With rev-vdW-DF2, we obtain for MgAl2Se4 in R-3m a magnetic moment per atom of 0.00 μB/atom.
Calculations on lanthanum rhodium palladium phosphide (LaRhPdP2) in P4/nmm, No. 129 with r2SCAN meta-GGA yield an interband imaginary permittivity ε″ at 3 eV of 12 and an interband imaginary permittivity ε″ at 5 eV of 8.4.
With GGA-PBEsol, we obtain for the K-Li-Co-Ga compound KLiCo2Ga5 in I4/mcm, No. 140 (remark: the magnetic order is undecided) a magnetic moment per atom of 0.08 μB/atom.
Calculations on hafnium titanium carbide (HfTi5C4) in Cm, No. 8 with r2SCAN meta-GGA yield a calculated energy gap of 0.00 eV.
Calculations on p-type transport in TlHCO2 in Pnna, No. 52 with r²SCAN with spin–orbit coupling yield a S at carrier concentration 1e+18 cm⁻³ and T = 300 K of 585 uV/K, a S at carrier concentration 1e+19 cm⁻³ and T = 300 K of 388 uV/K, a S at carrier concentration 1e+20 cm⁻³ and T = 300 K of 195 uV/K and a S at carrier concentration 1e+21 cm⁻³ and T = 300 K of 51 uV/K.
Calculations on crystalline Mo3YC4 on amorphous ZrO2 with 2 O/nm² between them with r²SCAN with HSE06 band edges (remark: a learned potential made the glass; doubtful) yield a Schottky barrier height for holes of 4.064 eV.
With r²SCAN with HSE06 band edges, we obtain for Nb3Ag on top of a-HfO2 (remark: a learned potential made the glass; doubtful) a Schottky barrier height for holes of 4.095 eV.
Calculations on UK2SbO6 in Fm-3m, No. 225 with r²SCAN+U shifted to the HSE06 gap yield a direct absorption edge (α = 10 μm⁻¹) of 5.20 eV, a 589 nm absorption coefficient due to k-conserving transitions of 0.00 per μm and an ideal solar conversion efficiency of a 0.5 micron thick PV cell without phonon-assisted absorption of 0.0 %.
When unstrained LaAlO3 (R-3c) is measured, the volume is 10.85 Å³/atom (diffraction). Calculations on rhombohedral LaAlO3 in R-3c (+2% biaxial strain in the (10-10) plane) with PET-OMat-S (machine-learned potential) yield a V/N of 11.4 Å3/atom.
Calculations on the magnesium self-interstitial in calcium magnesium selenide (CaMgSe2) in R-3m, No. 166 (in the growth regime where the defect forms most readily) with r²SCAN with HSE06 band edges (remark: further charges may be stable) yield a charge-state +2 formation energy (E_F at the VB maximum) of -1.74 eV, a charge-state +1 formation energy (E_F at the VB maximum) of 0.79 eV and a charge-state 0 formation energy (E_F at the VB maximum) of 4.06 eV.
Calculations on HfRhIn in P-62m with r2SCAN meta-GGA yield a shear modulus of 43.3 GPa, an elastic modulus (E) of 119 GPa, a Poisson's ratio ν of 0.37, a D_calc of 11.9 g/cm^3 and a B of 150 GPa.
With r²SCAN+rVV10, we obtain for melt-quenched amorphous In2O3-Ga2O3-GeO2 (33.3 mol% GeO2 and 25 mol% Ga2O3, balance In2O3) (remark: a learned potential made the glass) a specific heat capacity in the harmonic approximation at 100 K of 0.181 J/g·K, a specific heat capacity in the harmonic approximation at 150 K of 0.265 J/g·K, a specific heat capacity in the harmonic approximation at 200 K of 0.330 J/g·K, a specific heat capacity in the harmonic approximation at 250 K of 0.378 J/g·K, a specific heat capacity in the harmonic approximation at 300 K of 0.415 J/g·K and a specific heat capacity in the harmonic approximation at 400 K of 0.461 J/g·K.
With r2SCAN meta-GGA, we obtain for Ca4PtO6 in R-3c (at 600 K) an upper cut-off frequency enclosing 50% of the integrated spectral thermal conductivity κ(ω) of 76 cm^-1 and an upper cut-off frequency enclosing 90% of the integrated spectral thermal conductivity κ(ω) of 288 cm^-1.
Calculations on LiCd2InTe2Se2 in Fmm2 with HSE06 hybrid DFT yield a V/N of 30.8 Å3/atom.
With HSE06 with spin–orbit coupling, we obtain for Pd2Si in P-62m a 300 K intrinsic carrier concentration of 2.3e+21 cm^-3, a 600 K intrinsic carrier concentration of 2.4e+21 cm^-3 and a 900 K intrinsic carrier concentration of 2.4e+21 cm^-3.
Calculations on Sr3IrIn3Ge2 in P-62m with r2SCAN meta-GGA yield a V/N of 25.1 Å3/atom.